Simulation summary

Sn₄CuPd₂ (space group R3̄m), under biaxial strain of +1.6% in the (101̄0) plane
functional: DFT (PBEsol)
V/N: 20.7 Å^3/atom

AgKCl₂ (space group P2₁/c)
functional: r²SCAN+rVV10
V/N: 25.6 Å^3/atom

Ni₆La₁₂Te (space group Im3̄)
functional: DFT (r2SCAN)
V/N: 28.6 Å^3/atom

AlTi₃ (space group Pm3̄n)
functional: HISS
V/N: 16.7 Å^3/atom
measured: AlTi3 (P63/mmc): volume 16.72 Å³/atom (300 K, diffraction)

In₅La (space group P4/mmm)
functional: DFT (r2SCAN)
V/N: 26.9 Å^3/atom

CuY₃O₆ (space group P1̄)
functional: DFT (r2SCAN)
V/N: 12.9 Å^3/atom

NiUSb₂ (space group P4/nmm)
functional: DFT (r2SCAN)
V/N: 22.4 Å^3/atom

Hg₂Cd₅S₆Se (space group Imm2), +2% uniaxial deformation along [100]
functional: DFT (PBEsol)
V/N: 25.5 Å^3/atom

L12 FeNi₃ (space group Pm3̄m)
functional: DFT (LDA)
V/N: 10.3 Å^3/atom
measured: volume 11.14 Å³/atom (diffraction)

Ti4Mn6GeSi (space group P-3m1)
functional: DFT (PBEsol)
V/N: 12.5 Å^3/atom

H6Si2O (space group P212121)
functional: r²SCAN+rVV10
V/N: 11.8 Å^3/atom
measured: volume 13.08 Å³/atom (diffraction)

Al₂AuAgSe₄ (space group I4̄)
functional: optB88-vdW
V/N: 25.6 Å^3/atom

RuErBa₂O₆ (space group Fm3̄m)
functional: DFT (r2SCAN)
V/N: 14.4 Å^3/atom

PdMoNbTa (space group F4̄3m)
functional: MACE-MPA-0 (machine-learned potential)
V/N: 16.6 Å^3/atom

RuCaSi (space group P4/nmm)
functional: DFT (r2SCAN)
V/N: 20.0 Å^3/atom

SbBO₃ (space group R3̄c)
functional: DFT (r2SCAN)
V/N: 12.3 Å^3/atom